Simulation summary

Crystal  Space group  Method  Result  experimental value
CaPd₄AlSn₂  R3̄m  DFT (r2SCAN)  electric field gradient Vzz at Ca -0.61 ×10²¹ V/m²; Ca-site field-gradient asymmetry parameter 0.00; abs(CQ) for Ca 0.606 MHz; highest Ca NQR frequency 0.130 MHz; electric field gradient Vzz at Al -1.16 ×10²¹ V/m²; Al-site field-gradient asymmetry parameter 0.00  -
Gd2Ti2O7  C2/m  DFT (r2SCAN)  electric field gradient Vzz at Gd 12.7 ×10²¹ V/m²; Gd-site field-gradient asymmetry parameter 0.99; abs(CQ) for Gd 391 MHz; highest Gd NQR frequency 225 MHz; electric field gradient Vzz at Ti 3.42 ×10²¹ V/m²; Ti-site field-gradient asymmetry parameter 0.35  -
PdAu₆Zn₂  C2/m  DFT (r2SCAN)  electric field gradient Vzz at Pd -5.30 ×10²¹ V/m²; Pd-site field-gradient asymmetry parameter 0.40; abs(CQ) for Pd 84.6 MHz; highest Pd NQR frequency 24.7 MHz; electric field gradient Vzz at Zn -1.51 ×10²¹ V/m²; Zn-site field-gradient asymmetry parameter 0.57  -
Sc₃MgNi₄  R3̄m  DFT (r2SCAN)  electric field gradient Vzz at Mg 0.09 ×10²¹ V/m²; Mg-site field-gradient asymmetry parameter 0.00; abs(CQ) for Mg 0.424 MHz; highest Mg NQR frequency 0.127 MHz  -
LaScPd₃  P2₁/c  DFT (r2SCAN)  electric field gradient Vzz at La 6.72 ×10²¹ V/m²; La-site field-gradient asymmetry parameter 0.44; abs(CQ) for La 33.5 MHz; highest La NQR frequency 7.03 MHz; electric field gradient Vzz at Sc 1.93 ×10²¹ V/m²; Sc-site field-gradient asymmetry parameter 0.89  -
Sr2RhZrO6  P-1  DFT (r2SCAN)  electric field gradient Vzz at Sr -2.46 ×10²¹ V/m²; Sr-site field-gradient asymmetry parameter 0.46; abs(CQ) for Sr 18.1 MHz; highest Sr NQR frequency 2.97 MHz; electric field gradient Vzz at Rh -1.54 ×10²¹ V/m²; Rh-site field-gradient asymmetry parameter 0.64  -
Ga  Cmcm  DFT (r2SCAN)  electric field gradient Vzz at Ga 3.21 ×10²¹ V/m²; Ga-site field-gradient asymmetry parameter 0.33; abs(CQ) for Ga 13.3 MHz; highest Ga NQR frequency 6.76 MHz  Ga (Cmce): field gradient asymmetry 0.171 (for Ga, at 285 K, by nuclear quadrupole resonance), quadrupole coupling 21.648 MHz (for Ga, for ⁶⁹Ga, at 285 K, by nuclear quadrupole resonance)
Ti₄FeCo₃  P4/mmm  DFT (r2SCAN)  electric field gradient Vzz at Ti 0.35 ×10²¹ V/m²; Ti-site field-gradient asymmetry parameter 0.86; abs(CQ) for Ti 2.07 MHz; highest Ti NQR frequency 0.408 MHz; electric field gradient Vzz at Fe -0.21 ×10²¹ V/m²; Fe-site field-gradient asymmetry parameter 0.00  -
Sr₃PtO₆  R3̄  DFT (r2SCAN)  electric field gradient Vzz at Sr -3.25 ×10²¹ V/m²; Sr-site field-gradient asymmetry parameter 0.98; abs(CQ) for Sr 24.0 MHz; highest Sr NQR frequency 3.67 MHz  -
Li₂HPO₄  Pmn2₁  DFT (r2SCAN)  electric field gradient Vzz at Li 0.135 ×10²¹ V/m²; Li-site field-gradient asymmetry parameter 0.29; abs(CQ) for Li 0.131 MHz; highest Li NQR frequency 0.066 MHz; electric field gradient Vzz at H 3.75 ×10²¹ V/m²; H-site field-gradient asymmetry parameter 0.11  -
Ca₄Ir₇As₆  Im3̄m  DFT (r2SCAN)  electric field gradient Vzz at Ca 5.85 ×10²¹ V/m²; Ca-site field-gradient asymmetry parameter 0.00; abs(CQ) for Ca 5.77 MHz; highest Ca NQR frequency 1.24 MHz; electric field gradient Vzz at As 3.08 ×10²¹ V/m²; As-site field-gradient asymmetry parameter 0.00  -
Hf₂ZrNi₃PdAs₄  Pm  DFT (r2SCAN)  electric field gradient Vzz at Zr -3.89 ×10²¹ V/m²; Zr-site field-gradient asymmetry parameter 0.54; abs(CQ) for Zr 16.6 MHz; highest Zr NQR frequency 4.73 MHz  -
C₁₂H₂₈N₄O₂P₂  P1̄  r2SCAN+rVV10  electric field gradient Vzz at P -3.60 ×10²¹ V/m²; P-site field-gradient asymmetry parameter 0.51; electric field gradient Vzz at O 7.51 ×10²¹ V/m²; O-site field-gradient asymmetry parameter 0.23; abs(CQ) for O 4.65 MHz; highest O NQR frequency 1.38 MHz  -
Mg₂HfZr₂  I4/mmm  DFT (r2SCAN)  electric field gradient Vzz at Mg -0.25 ×10²¹ V/m²; Mg-site field-gradient asymmetry parameter 0.00; abs(CQ) for Mg 1.18 MHz; highest Mg NQR frequency 0.355 MHz; electric field gradient Vzz at Zr 1.55 ×10²¹ V/m²; Zr-site field-gradient asymmetry parameter 0.00  -
ZnMnGeO₄  Pnma  r2SCAN+U  electric field gradient Vzz at Zn 2.24 ×10²¹ V/m²; Zn-site field-gradient asymmetry parameter 0.73; abs(CQ) for Zn 6.62 MHz; highest Zn NQR frequency 1.83 MHz; electric field gradient Vzz at Mn 2.29 ×10²¹ V/m²; Mn-site field-gradient asymmetry parameter 0.44  -
SrCuScTe₂S  Cmcm  DFT (r2SCAN)  electric field gradient Vzz at Sr 0.56 ×10²¹ V/m²; Sr-site field-gradient asymmetry parameter 0.82; abs(CQ) for Sr 4.10 MHz; highest Sr NQR frequency 0.645 MHz; electric field gradient Vzz at Cu -1.52 ×10²¹ V/m²; Cu-site field-gradient asymmetry parameter 0.29  -
Cr₅Te₆Se₂  C2/m  DFT (r2SCAN)  electric field gradient Vzz at Se -3.33 ×10²¹ V/m²; Se-site field-gradient asymmetry parameter 0.75  -
Sr12Ga6Al  Im-3  DFT (r2SCAN)  electric field gradient Vzz at Sr 4.31 ×10²¹ V/m²; Sr-site field-gradient asymmetry parameter 0.32; abs(CQ) for Sr 31.8 MHz; highest Sr NQR frequency 5.25 MHz; electric field gradient Vzz at Ga 5.31 ×10²¹ V/m²; Ga-site field-gradient asymmetry parameter 0.52  -
ZrNiAl2  R-3m  DFT (r2SCAN)  electric field gradient Vzz at Al -1.26 ×10²¹ V/m²; Al-site field-gradient asymmetry parameter 0.17; abs(CQ) for Al 4.46 MHz; highest Al NQR frequency 1.33 MHz  -
Cs₃K₂OsO₆  C2/m  DFT (r2SCAN)  electric field gradient Vzz at K 4.14 ×10²¹ V/m²; K-site field-gradient asymmetry parameter 0.16; abs(CQ) for K 6.04 MHz; highest K NQR frequency 3.03 MHz  -
Y6NiIn2  P-62m  DFT (r2SCAN)  electric field gradient Vzz at Ni 8.14 ×10²¹ V/m²; Ni-site field-gradient asymmetry parameter 0.00; abs(CQ) for Ni 31.9 MHz; highest Ni NQR frequency 15.9 MHz; electric field gradient Vzz at In 17.7 ×10²¹ V/m²; In-site field-gradient asymmetry parameter 0.00  -
ScHf3C2Se2  P3m1  DFT (r2SCAN)  electric field gradient Vzz at Sc 0.53 ×10²¹ V/m²; Sc-site field-gradient asymmetry parameter 0.00; abs(CQ) for Sc 2.80 MHz; highest Sc NQR frequency 0.601 MHz  -
Hf6PtBi  Pm-3  DFT (r2SCAN)  electric field gradient Vzz at Hf -22.8 ×10²¹ V/m²; Hf-site field-gradient asymmetry parameter 0.24; abs(CQ) for Hf 1855 MHz; highest Hf NQR frequency 395 MHz; electric field gradient Vzz at Pt 0.00 ×10²¹ V/m²; electric field gradient Vzz at Bi 0.00 ×10²¹ V/m²  -
K₂DySbTe₄  P2/m  r2SCAN+rVV10  electric field gradient Vzz at Sb 2.30 ×10²¹ V/m²; Sb-site field-gradient asymmetry parameter 0.59; abs(CQ) for Sb 30.3 MHz; highest Sb NQR frequency 8.57 MHz  -